Simulation summary

Compound	Space group	Case	Theory	Remark	Result	experimental value
Eu<sub>2</sub>ZnGa	#225	-	r²SCAN	-	5d-projected electron count per Eu site in the occupied bands 1.8; centre of gravity of the occupied Eu 5d states with respect to the Fermi energy -2.19 eV; 4f-projected electron count per Eu site in the occupied bands 6.8; centre of gravity of the occupied Eu 4f states with respect to the Fermi energy -0.50 eV; 3d-projected electron count per Zn site in the occupied bands 10; centre of gravity of the occupied Zn 3d states with respect to the Fermi energy -7.31 eV	-
tungsten diselenide	#187	-	r2SCAN and r2SCAN+rVV10	-	high-frequency dielectric constant ε<sub>∞</sub> 11.6; ε<sub>ionic</sub> 0.12; optical refractive index 3.40; birefringence Δn 1.312; reflectivity below the band gap 0.298; clamped-ion polarisability 11.6 Å³ per formula unit	WSe2 (P63/mmc): refractive index 4.5 (at 589 nm, only one index listed); WSe2 (layered, uniaxial, P63/mmc): size of the birefringence 1.34 (at 1550 nm, optically negative, spectroscopic ellipsometry)
Hf<sub>7</sub>SiO<sub>16</sub>	#1	Ni interstitial	r2SCAN, against HSE06's band edges	-	donor level below the CBM 1.78 eV; deepest defect level measured from the nearest band edge 3.01 eV	-
Sc3CoAl3Ge2	P-62m	-	r²SCAN	-	PDOS(E<sub>F</sub>) of scandium 3d orbitals per eV per atom of Sc 0.48; PDOS(E<sub>F</sub>) of cobalt 3d orbitals per eV per atom of Co 0.48; PDOS(E<sub>F</sub>) of aluminum 3p orbitals per eV per atom of Al 0.13; PDOS(E<sub>F</sub>) of germanium 4s orbitals per eV per atom of Ge 0.009; PDOS(E<sub>F</sub>) of germanium 4p orbitals per eV per atom of Ge 0.067	-
Er7Au2Te2	C2/m	-	r²SCAN	-	average volume of erbium atoms by Bader partitioning 20.6 Å3; average volume of gold atoms by Bader partitioning 37.1 Å3; average volume of tellurium atoms by Bader partitioning 38.3 Å3	-
TlCeP<sub>2</sub>Se<sub>6</sub>	#14	-	HSE06	-	computed smallest direct gap 2.65 eV	-
Ca<sub>2</sub>LuSbO<sub>6</sub>	#148	-	r²SCAN	-	harmonic mean of the directional hole effective masses 1.665 m0	-
Cd3(BO3)2	Pnnm	(010) surface, ending in O over B, 2 O and 3 Cd, from the bulk band edges	HSE06	-	surface EA 5.56 eV	-
CoPdP	#129	free holes	r2SCAN + spin-orbit coupling	The undoped crystal's own electrons and holes change the coefficient by 10 μV/K or more up to 10²¹ per cm³ at 300 K, up to 10²¹ at 600 K and up to 10²¹ at 900 K, and the second set's often at heavier doping and lower temperature too. Those values, of which some even have their sign reversed, hang on the overlap, and on giving electrons and holes the same relaxation time. r2SCAN can close a real gap. HSE06 gives these bands no gap	Seebeck coefficient α for a doping density of 1e+18/cm³ at 900 K -32 μV/K; Seebeck coefficient α for a doping density of 1e+19/cm³ at 900 K -32 μV/K; Seebeck coefficient α for a doping density of 1e+20/cm³ at 900 K -30 μV/K; Seebeck coefficient α for a doping density of 1e+21/cm³ at 900 K -6 μV/K	-
Ba<sub>3</sub>Pd<sub>2</sub>Sn<sub>4</sub>	#12	-	r²SCAN	-	mean interband ε″ (800–2500 nm) 18	-
LaMg<sub>2</sub>GeN	#63	-	r²SCAN	-	PDOS(E<sub>F</sub>) of lanthanum 5d orbitals per eV per atom of La 0.19; PDOS(E<sub>F</sub>) of lanthanum 4f orbitals per eV per atom of La 0.019; PDOS(E<sub>F</sub>) of germanium 4s orbitals per eV per atom of Ge 0.003; PDOS(E<sub>F</sub>) of germanium 4p orbitals per eV per atom of Ge 0.19; PDOS(E<sub>F</sub>) of nitrogen 2p orbitals per eV per atom of N 0.009	-
YbRu<sub>3</sub>B<sub>2</sub>	#191	-	r²SCAN	-	elastic constant C<sub>11</sub> 336 GPa; elastic constant C<sub>12</sub> 195 GPa; elastic constant C<sub>13</sub> 147 GPa; elastic constant C<sub>33</sub> 408 GPa; elastic constant C<sub>44</sub> 125 GPa	-
Hf4SnSiC2	P-6m2	-	r²SCAN	-	centre of gravity of the occupied Si 3p states with respect to the Fermi energy -2.98 eV; 2p-projected electron count per C site in the occupied bands 3.3; centre of gravity of the occupied C 2p states with respect to the Fermi energy -3.74 eV	-
CuSbSe	P213	-	r²SCAN	-	PDOS(E<sub>F</sub>) of copper 3d orbitals per eV per atom of Cu 0.21; PDOS(E<sub>F</sub>) of antimony 5s orbitals per eV per atom of Sb 0.024; PDOS(E<sub>F</sub>) of antimony 5p orbitals per eV per atom of Sb 0.94; PDOS(E<sub>F</sub>) of selenium 4p orbitals per eV per atom of Se 0.24	-
Sr<sub>2</sub>IrBiN	#123	-	r2SCAN+rVV10	-	unscreened Drude ħω_p 4.99 eV; smallest eigenvalue of the unscreened plasma frequency tensor 2.26 eV; energy of the lowest-lying plasmon 8.19 eV; plasmonic figure of merit −ε′/ε″ at 633 nm 0.27; solar absorptance at zero transmittance 49 %	-
Zr<sub>4</sub>RhGa	#97	(100) face, thickness t = 9.9 Å	LDA	-	DOS near E<sub>F</sub> (about ±0.2 eV) 1.108 states/eV per atom	-
ZnO(000-1)–TiSb<sub>2</sub> interface	-	-	r²SCAN	-	interfacial energy σ -2.80 J/m²	-
alpha-tetraphosphorus trisulfide diiodide	-	-	r2SCAN+rVV10	-	hole mass along an axis tilted 18° from [110] 3.4 m0; hole mass along an axis tilted 33° from [1−10] 4.5 m0; hole mass along an axis tilted 2° from [1−11] 10 m0	-
YCuSnTe<sub>2</sub>Se	#63	-	r2SCAN+rVV10	-	electron effective mass m* 0.50 m0	-
CaLaNS	#160	free holes	HSE06 + spin-orbit coupling	-	Seebeck coefficient α for a doping density of 1e+18/cm³ at 900 K 870 μV/K; Seebeck coefficient α for a doping density of 1e+19/cm³ at 900 K 672 μV/K; Seebeck coefficient α for a doping density of 1e+20/cm³ at 900 K 474 μV/K; Seebeck coefficient α for a doping density of 1e+21/cm³ at 900 K 278 μV/K	-
SrGaScS<sub>4</sub>	#125	-	MACE-MPA-0 (machine-learned potential)	-	frequency of the lowest Γ-point optical mode (negative values denote imaginary frequencies) 34.44 1/cm	-
Ag<sub>2</sub>AuBi	#123	-	HSE06	-	computed electronic band gap E<sub>g</sub> with SOC included 0.00 eV	-
Rb<sub>3</sub>Ag<sub>2</sub>NiF<sub>9</sub>	#164	-	r2SCAN+U	metallic, and in good metals electrons carry most of the heat	Pugh's ratio B/G 2.56; longitudinal sound velocity 4.67 km s⁻¹; speed of sound (transverse waves) 2.37 km s⁻¹; average sound speed v<sub>avg</sub> 2.65 km s⁻¹; Debye temperature T<sub>D</sub> 317 K; minimum lattice thermal conductivity κ<sub>min</sub> 0.84 W/mK	-
NbI<sub>2</sub>Br<sub>2</sub>	#71	-	r2SCAN+rVV10	-	average volume of niobium atoms by Bader partitioning 14.2 Å3; average volume of iodine atoms by Bader partitioning 39.9 Å3; average volume of bromine atoms by Bader partitioning 34.4 Å3	-
K<sub>2</sub>Sc<sub>2</sub>Bi<sub>2</sub>S	#139	-	r2SCAN+rVV10	-	real part of the relative permittivity at 633 nm 8.6; imaginary part of the dielectric function at 633 nm 8.5	-
film of trigonal Pr<sub>2</sub>O<sub>3</sub>(0001) on rhombohedral GeSb<sub>2</sub>Te<sub>4</sub>(0001)	-	-	r2SCAN+rVV10	-	work of interfacial separation 0.29 J/m²; shortest distance across the interface 3.23 Å; interface dipole -0.01 eV	-
ZrPdSi	#62	Bi substituting for Zr, 1 in every 8 substituted	r2SCAN-L	doubtful: it includes the strain energy of another functional's geometry	substitution energy E<sub>sub</sub> 3.97 eV	-
Ba<sub>2</sub>SiO<sub>2</sub>S<sub>2</sub>	#11	-	r²SCAN	-	O a-axis RMS displacement at 298 K 0.113 Å; rms displacement u<sub>rms</sub> of O along [010] at T = 298 K 0.106 Å; root mean square atomic displacement (O, ∥ c, 298 K) 0.120 Å; S a-axis RMS displacement at 298 K 0.107 Å; rms displacement u<sub>rms</sub> of S along [010] at T = 298 K 0.111 Å; root mean square atomic displacement (S, ∥ c, 298 K) 0.098 Å	-
Ti<sub>6</sub>CoAs<sub>2</sub>	#189	-	r²SCAN	-	G-modulus 86.1 GPa; Young's modulus E 216 GPa; lateral contraction ratio ν 0.25; density 5.91 g/cc; hydrostatic bulk modulus 145 GPa; A<sub>U</sub> 0.16	-
FeNi<sub>3</sub>Zn<sub>2</sub>	#123	-	r²SCAN	-	real part of the relative permittivity at 633 nm -8.4; imaginary part of the dielectric function at 633 nm 18	-
rubidium calcium fluoride	#127	(100) face, thickness t = 12.5 Å	HISS	-	computed E<sub>gap</sub> 8.50 eV	bulk RbCaF3 (perovskite, Pm-3m): band gap 10.8 eV (impurity luminescence excitation spectrum)
C<sub>13</sub>H<sub>11</sub>N<sub>3</sub>O<sub>2</sub>	#9	-	r2SCAN+rVV10	-	computed E<sub>gap</sub> 1.62 eV	-